When B2 ZrRu (Pm-3m) (-1.5% biaxial strain in the (001) plane) is calculated with PBE (remark: doubtful), the average Fermi velocity is 6.048 10⁵ m/s.

When SiGe (No. 187) (under biaxial strain of -3.6% in the (101̄0) plane) is calculated with r²SCAN, the strain energy is 38.29 meV per atom and the mean in-plane stress σ_∥ (positive = tensile) is -8.166 GPa.

When B1 TaC (under biaxial strain of +0.8% in the (001) plane) is calculated with r²SCAN, the frequency of the lowest Γ-point optical mode (negative values denote imaginary frequencies) is 512.9 1/cm, the phonon-limited in-plane resistivity ρ_ab at room temperature is 23.64 μΩ-cm, the c-axis ρ_e-ph at room temperature is 19.12 μΩ-cm, the electron-phonon coupling constant λ is 1.056 and the electron MFP at room temperature is 3.320 nm. As measured, unstrained TaC (NaCl type, Fm-3m) has a resistivity of 30 μΩ cm. As measured, unstrained TaC (fcc, Fm-3m) has a resistivity of 30 μΩ cm (293 K). As measured, unstrained TaC (rock salt, Fm-3m) has an electron–phonon coupling constant of 0.65 (powder, by McMillan's formula, specific heat and Tc with McMillan formula).

We ran PBE+D3(BJ) on a sheet of ZrAsBr (P3m1) (1 layer) and found that its energy of cleavage is 0.40 J/m².

When the (010) surface of LaYSc2O6 (Cm) (6.8 Å film) is calculated with LDA, the CBM depth below vacuum is 2.02 eV.

When hafnium zirconium nitride (Hf₃ZrN₄) (No. 221) is calculated with r²SCAN, the heat of formation is -1.90 eV per atom.

When the Y-Ga compound YGa₂ (No. 191) is calculated with PBEsol, the volume per atom is 20.2 Å³/atom. Experimentally, it has a volume of 21.05 Å³/atom (diffraction).

When ilmenite-type MgSnO3 (R-3) is calculated with PBE, the heat of formation is -2.06 eV per atom.